First-principles data

| Crystal | Space group | System | Theory | Remark | Result | measured |
|---|---|---|---|---|---|---|
| CdZnGe2P4 | I-4, no. 82 | - | r²SCAN | - | average volume per atom 21 Å³ per atom | - |
| alpha'-Sr2SiO4 | Pnma, no. 62 | neutral Si vacancy | r²SCAN | - | change in net spin moment caused by a single vacancy 0.00 μB | - |
| Cd4TeSe3 | R3m, no. 160 | for T = 300 K | r2SCAN+rVV10 | - | a-axis lattice thermal conductivity of a single 100 nm grain 2.2 W/mK; b-axis lattice thermal conductivity of a single 100 nm grain 2.2 W/mK; κL along c in a single 100 nm grain 1.6 W/mK | - |
| a-Hf0.79Zr0.15Ba0.06O1.94 | - | - | r2SCAN+rVV10 | a learned potential made the glass | gravimetric density 8.553 g/cm^3; E 129.266 GPa; average cation coordination number 6.490; average bond distance 2.173 Å; energy of formation -3.699 eV atom⁻¹ | - |
| R-Nb2O5 | - | neutral Nb vacancy, niobium-rich environment | r²SCAN | - | formation energy before relaxation 18.75 eV; change in net magnetisation 1 μB | - |
| AgAl(SeO4)2 | P-3, no. 147 | - | r²SCAN | - | electron effective mass m* 0.48 m0 | - |
| ScGa3N4 | Cm, no. 8 | - | r²SCAN | - | formation energy from the elements -0.9 eV atom⁻¹ | - |
| Hf2CSn | R-3m | - | r2SCAN+D3(BJ)-ATM | - | density of states within about 0.4 eV of the Fermi energy 0.427 states/eV per atom | - |
| HgIn4Te3 | P2/c | - | r2SCAN+rVV10 | - | maximum phonon frequency 121 1/cm; first moment of the normalized phonon density of states 76 1/cm; Debye temperature θD from the average phonon frequency 146 K; largest gap in the vibrational density of states (VDOS) 0 1/cm; E_ZPE 14.1 meV/atom; specific heat at constant volume at 298 K 0.189 kJ/(kg K) | - |
| RuBe2Al4 | Cmmm, no. 65 | - | PBEsol | - | G 93 GPa; E 226 GPa | - |
| Al4SnSiSe2 | I-4 | - | AK13 | - | direction-averaged optical dielectric constant 8.377; directionally averaged long-wavelength refractive index 2.894 | - |
| Pt5ZnAl2 | Cmmm, no. 65 | - | r²SCAN | - | main component Vzz of the EFG tensor at Zn 5.69 ×10²¹ V/m²; asymmetry parameter η of the Zn EFG tensor 0.05; magnitude of the Zn quadrupole coupling constant 16.8 MHz; highest Zn NQR frequency 5.03 MHz; main component Vzz of the EFG tensor at Al 0.25 ×10²¹ V/m²; asymmetry parameter η of the Al EFG tensor 0.35 | - |
| NiP3O9 | P2_12_12_1, no. 19 | - | r2SCAN+U | - | magnetic moment 0.0 μB/atom | - |
| burpalite (Na2CaZrSi2O7F2) | - | substitutional S on the F site, Wyckoff 4e, fractional coordinates (0.37, 0.13, 0.99), defect formation energy minimized over allowed chemical potentials | r2SCAN with HSE06 band edges | further charges may be stable | defect formation energy of the +3 charge state for EF at the valence band edge -2.82 eV; defect formation energy of the +2 charge state for EF at the valence band edge -1.22 eV; defect formation energy of the 0 charge state for EF at the valence band edge 2.47 eV; defect formation energy of the -1 charge state for EF at the valence band edge 5.48 eV | - |
| CaCN2 | R-3m, no. 166 | - | r²SCAN | - | formation energy from the elements -1.0 eV atom⁻¹ | formation enthalpy = -84 kcal/mol, or -0.911 eV/atom (298 K) |
| FeOCl-type ZrNCl | - | - | LDA | - | average volume per atom 19 Å³ per atom | ZrNCl (R-3m): volume = 17.29 Å³/atom (diffraction) |
| HfTi2B6 | P6/mmm, no. 191 | - | r2SCAN+rVV10 | - | volumetric mass density 7.00 g/cm^3; energy above the convex hull of competing phases 11 meV/atom; cohesive energy per atom 7.15 eV atom⁻¹; Fermi-level density of states 0.12 per eV per atom | - |
| Li3AcBi2 | P-3m1 | (11-20) surface, 7.1 Å film | r²SCAN | - | surface electron affinity 3.3 eV | - |
| Sc2Si2O7 | P-1, no. 2 | - | r²SCAN | - | volumetric mass density 3.56 g/cm^3; energy above the convex hull of competing phases 77 meV/atom; cohesive energy per atom 6.75 eV atom⁻¹ | Sc2Si2O7 (thortveitite, C2/m): density = 3.3 g/cm³ |
| Mn0.5Zr0.5Pt3 | Pm-3m, no. 221 | disordered solid solution | r²SCAN | - | average magnitude of the local Mn spin moment (atomic spheres) 4.20 μB; average magnitude of the local Pt spin moment (atomic spheres) 0.12 μB | - |
| GaTaO4 | C2/m | - | r2SCAN with spin–orbit coupling | - | energy separation of the spin-split valence bands 0.00 meV; α (VB spin splitting) 0.00 eV Å; spin-orbit-induced spin splitting in the conduction band 0.00 meV; linear spin-splitting coefficient of the conduction band 0.00 eV Å | - |
| Janus SnSeS | P3m1 | - | r2SCAN+rVV10 | - | maximum phonon frequency 330 1/cm; zone-center wavenumber νLO of the highest longitudinal mode 329 1/cm; first moment of the normalized phonon density of states 173 1/cm; Debye temperature θD from the average phonon frequency 331 K; largest gap in the vibrational density of states (VDOS) 7 1/cm; E_ZPE 32.1 meV/atom | - |
| Pu5Pt3 | P63/mcm | - | r²SCAN | - | average volume per atom 24 Å³ per atom | volume = 23.78 Å³/atom (diffraction) |
| CaY2ZrO6 | R3, no. 146 | O vacancy, 9b (0.06, 0.67, 0.27) | r2SCAN with HSE06 band edges | further charges may be stable | (2-/-) CTL above the VBM 5.92 eV; (2-/-) CTL below the CBM 0.31 eV | - |
| MgBeSi2As4 | I-4, no. 82 | - | r²SCAN | - | volumetric mass density 3.817 g/cm^3; average nearest-neighbor distance ⟨dNN⟩ 2.356 Å; unit cell dimension a 5.578 Å; unit-cell parameter c 10.88 Å; mean separation ⟨d⟩ between magnesium and its 4 closest neighbors 2.543 Å; mean separation ⟨d⟩ between beryllium and its 4 closest neighbors 2.312 Å | - |
| AgMg(110) in contact with graphite-structured C(0001) | - | - | r2SCAN+rVV10 | this method failed its lab check | ideal work of separation 0.32 J m⁻²; min(W_sep, 2γ_metal) 0.32 J m⁻²; contact angle 135 ° | - |
| CdInPS | R3m | - | HSE06 with spin–orbit coupling | - | intrinsic σ/τ along the a axis at 900 K 0.00031 ×10¹⁸ per Ω m s; σcc/τ at zero doping and T = 900 K 0.00025 ×10¹⁸ per Ω m s | - |
| Sb16Se3 | R-3m | - | r2SCAN+rVV10 | - | product of resistivity and electron mean free path along the least favourable axis 170 ×10⁻¹⁶ Ω m² | - |
| Fr2TaSCl5 | I4mm, no. 107 | - | r2SCAN+rVV10 | - | effective hole mass parallel to the ab plane 4.2 m0; effective hole mass along the crystallographic c axis 2.6 m0 | - |
| Zn4Hg3Se3Te4 | R3m, no. 160 | - | PET-MAD-S 1.6 (machine-learned potential) | - | average volume per atom 29 Å³ per atom | - |
| Ba2MnTe3 | Pnma, no. 62 | - | r2SCAN+rVV10 | - | formation energy from the elements -1.6 eV atom⁻¹ | - |
| alpha-CuInSe2 | - | +1.6% uniaxial strain parallel to [110] | r²SCAN | - | average lateral strain -0.511 % | - |